{"compound": "FeAcSbO₆", "space_group": "P3̄1c, #163", "method": "r2SCAN+U", "electron mass (in the ab plane) [m_e]": 1.0, "electron mass (along c) [m_e]": 2.2}
{"compound": "Cs3LiFeO4", "space_group": "Cc", "method": "r2SCAN+U", "electron mass (at 23° from [101]) [m_e]": 3.9, "electron mass (along b) [m_e]": 6.2, "electron mass (at 3° from [10−1]) [m_e]": 50}
{"compound": "Ag₂PdS₂O₈", "space_group": "P1̄, #2", "method": "DFT-HSE06", "electronic permittivity": 3.09, "refractive index": 1.76, "birefringence": 0.219, "reflectance below the gap": 0.076, "electronic polarisability [Å³ per formula unit]": 18.1}
{"compound": "FeAl3Si2", "space_group": "I4cm", "method": "DFT-r2SCAN", "mean interband ε2 from 800 to 2500 nm": 19}
{"compound": "Ba2YbAg5S6", "space_group": "C2/m", "method": "DFT-r2SCAN", "mean Bader charge (Ag) [e]": 0.35, "mean Bader charge (Ba) [e]": 1.49, "mean Bader charge (Yb) [e]": 1.82, "mean Bader charge (S) [e]": -1.09}
{"compound": "IrPrCl", "space_group": "P3̄m1, #164", "method": "r2SCAN+D4", "exfoliation energy [meV/Å²]": 11.9, "exfoliation energy without the dispersion term [meV/Å²]": 1.9}
{"compound": "In₃Au₈Ag₂", "space_group": "C2/m, #12", "method": "DFT-r2SCAN", "electrons per atom (filled shells, In 5p)": 2.3, "band centre from the Fermi level (filled shells, In 5p) [eV]": -3.99}
{"compound": "Sn₂CuHf₆", "space_group": "P6̄2m, #189", "method": "DFT-r2SCAN", "electrons per atom (filled shells, Hf 5d)": 3.1, "band centre from the Fermi level (filled shells, Hf 5d) [eV]": -1.62, "electrons per atom (filled shells, Cu 3d)": 9.5, "band centre from the Fermi level (filled shells, Cu 3d) [eV]": -3.99, "electrons per atom (filled shells, Sn 5s)": 1.3, "band centre from the Fermi level (filled shells, Sn 5s) [eV]": -8.02}
{"compound": "PdTi₃O", "space_group": "Pm3̄m, #221", "method": "DFT-r2SCAN", "mean Bader basin volume (Ti) [Å³]": 10.8, "mean Bader basin volume (Pd) [Å³]": 26.1, "mean Bader basin volume (O) [Å³]": 9.4}
{"compound": "Mg3Zn3S2Se4", "space_group": "Cm", "system": "+2% uniaxial strain along [010]", "method": "DFT-HSE06", "calculated band gap [eV]": 3.02}
{"compound": "BaMg₂Sb₂ (0001) covered by Ge₄As₂Te₇ (0001)", "method": "r2SCAN+rVV10 with HSE06 band edges", "valence offset (film less substrate) [eV]": -0.21, "conduction offset (film less substrate) [eV]": -1.21}
{"compound": "In₂Ag₂GeS₆", "space_group": "Cc, #9", "method": "r2SCAN shifted to the HSE06 gap", "calculated onset above band gap [eV]": 0.24, "onset of direct absorption at 10 per μm [eV]": 3.50, "direct absorption at 589 nm [per μm]": 0.043, "efficiency of an ideal solar cell 0.5 μm thick by direct absorption [%]": 14.7}
{"compound": "TiAg₂Li₂Se₄", "space_group": "C222, #21", "method": "DFT-HSE06", "calculated smallest direct gap [eV]": 2.302, "hole mass (harmonic mean over directions) [m_e]": 0.619}
{"compound": "(100)-oriented Sr₃NaSb₂H surface", "space_group": "Immm, #71", "system": "d_slab = 11.8 Å", "method": "DFT-r2SCAN", "work function [eV]": 3.28}
{"compound": "CuNi₂Ti", "space_group": "I4/mmm, #139", "method": "DFT-r2SCAN", "electrons per atom (filled shells, Ti 3d)": 3.0, "band centre from the Fermi level (filled shells, Ti 3d) [eV]": -2.52, "electrons per atom (filled shells, Ni 3d)": 8.9, "band centre from the Fermi level (filled shells, Ni 3d) [eV]": -2.13, "electrons per atom (filled shells, Cu 3d)": 9.7, "band centre from the Fermi level (filled shells, Cu 3d) [eV]": -3.51}
{"compound": "RuC3O3Br2", "space_group": "C2/m", "method": "r2SCAN+rVV10", "mean Bader charge (Ru) [e]": 1.02, "mean Bader charge (C) [e]": 1.11, "mean Bader charge (O) [e]": -1.16, "mean Bader charge (Br) [e]": -0.44}
{"compound": "Cu2GaF6", "space_group": "Pnnm", "system": "(001) surface, ending in Cu over 2 F", "method": "DFT-r2SCAN", "work function [eV]": 5.31}
{"compound": "SnCaSr₂Se₄", "space_group": "P2/m, #10", "method": "PET-MAD-S 1.6 (machine-learned potential)", "volume [Å³ per atom]": 28.8}
{"compound": "Bi₂In", "space_group": "I4/mmm, #139", "method": "r2SCAN+rVV10", "volume [Å³ per atom]": 30.3}
{"compound": "TcRbCl₆", "space_group": "R3̄m, #166", "method": "DFT-r2SCAN", "Curie temperature [K]": 192, "mean field temperature [K]": 264, "Curie Weiss temperature [K]": 264, "magnon bandwidth [meV]": 135}
{"compound": "YCs₃Sb₂Te₆", "space_group": "C2/m, #12", "method": "r2SCAN+rVV10", "mean Bader basin volume (Cs) [Å³]": 40.2, "mean Bader basin volume (Y) [Å³]": 16.9, "mean Bader basin volume (Sb) [Å³]": 25.5, "mean Bader basin volume (Te) [Å³]": 46.5}
{"compound": "FeLuH₅", "space_group": "Cmcm, #63", "method": "r2SCAN shifted to the HSE06 gap", "refractive index at long wavelengths": 2.52, "electronic permittivity": 6.33, "refractive index at 589 nm": 2.65, "birefringence at long wavelengths": 0.089, "birefringence at 589 nm": 0.158, "Abbe number": 13}
{"compound": "aluminium antimonide (AlSb)", "space_group": "Pnnm, #58", "method": "r2SCAN+rVV10", "net moment [μB per atom]": 0.00}
{"compound": "CrNb₂", "space_group": "I4/mmm, #139", "method": "DFT-r2SCAN", "field gradient Vzz (Nb) [×10²¹ V/m²]": -0.06, "field gradient's asymmetry (Nb)": 0.00, "quadrupole coupling size (Nb) [MHz]": 0.477, "highest NQR line (Nb) [MHz]": 0.080, "field gradient Vzz (Cr) [×10²¹ V/m²]": 0.15, "field gradient's asymmetry (Cr)": 0.00}
{"compound": "AuY₄Te₃", "space_group": "Cmmm, #65", "method": "r2SCAN+rVV10", "mean Bader charge (Y) [e]": 1.72, "mean Bader charge (Au) [e]": -2.39, "mean Bader charge (Te) [e]": -1.49}
{"compound": "PbCl2-type barium diiodide", "system": "at the r2SCAN+rVV10 geometry", "expt.": "cohesive energy = 3.55 eV per atom (heats of formation)", "method": "AFQMC", "cohesive energy [eV per atom]": 3.68}
{"compound": "iridium(III) fluoride (IrF₃)", "space_group": "R3̄c, #167", "system": "(112̄0) face, d_slab = 12.4 Å", "method": "DFT-HSE06", "surface ionization energy [eV]": 7.79}
{"compound": "Ba2P2S6", "space_group": "P21/c", "method": "r2SCAN+rVV10 shifted to the HSE06 gap", "refractive index at long wavelengths": 2.22, "electronic permittivity": 4.92, "refractive index at 589 nm": 2.30, "birefringence at long wavelengths": 0.107, "birefringence at 589 nm": 0.117, "Abbe number": 21}
{"compound": "AlRb₆Sb₃", "space_group": "P2₁/m, #11", "system": "holes", "method": "r2SCAN + SOC", "remark": "The undoped crystal's own electrons and holes change the coefficient by 10 μV/K or more up to 10¹⁸ per cm³ at 600 K and up to 10¹⁹ at 900 K, and the second set's often at heavier doping and lower temperature too. Those values, of which some even have their sign reversed, hang on the gap, and on giving electrons and holes the same relaxation time. r2SCAN usually makes a gap too narrow. HSE06 gives these bands a gap of 0.89 eV", "highest power factor over relaxation time (300 K) [×10¹⁰ W/(m K² s)]": 4.1, "highest power factor over relaxation time (600 K) [×10¹⁰ W/(m K² s)]": 6.1, "highest power factor over relaxation time (900 K) [×10¹⁰ W/(m K² s)]": 6.3}
{"compound": "trinickel bis(orthophosphate) (Ni₃(PO₄)₂)", "space_group": "Cmce, #64", "expt.": "Ni3(PO4)2 (P21/c): volume = 10.65 Å³/atom (diffraction)", "method": "r2SCAN+U", "volume [Å³ per atom]": 9.7}
{"compound": "orthorhombic zinc monoantimonide", "expt.": "electron mass = 0.15 m_e (300 K)", "method": "DFT-r2SCAN", "mean electron mass [electron masses]": 0.16}
{"compound": "HgC12N6H8Br2", "space_group": "P-1", "system": "electrons", "method": "r2SCAN + SOC", "remark": "The undoped crystal's own electrons and holes change the coefficient by 10 μV/K or more up to 10¹⁸ per cm³ at 900 K, and the second set's often at heavier doping and lower temperature too. Those values hang on the gap, and on giving electrons and holes the same relaxation time. r2SCAN usually makes a gap too narrow. HSE06 gives these bands a gap of 2.51 eV", "Seebeck coefficient at 600 K (doping 1e+18 per cm³) [μV/K]": -705, "Seebeck coefficient at 600 K (doping 1e+19 per cm³) [μV/K]": -507, "Seebeck coefficient at 600 K (doping 1e+20 per cm³) [μV/K]": -308, "Seebeck coefficient at 600 K (doping 1e+21 per cm³) [μV/K]": -104}